- Co2ZnGe in Fm-3m: r2SCAN net spin moment 0.00 μB per atom
- NaYbS2 in R-3m: r2SCAN net spin moment 0.00 μB per atom [expt.: saturation moment per atom = 0.4 μB (in a saturating field, in the basal plane, high-field magnetization)]
- FeCuN in P4/nmm: LDA+U net spin moment 1.24 μB per atom
- CoSiO3 in Pmma: r2SCAN+rVV10 net spin moment 0.60 μB per atom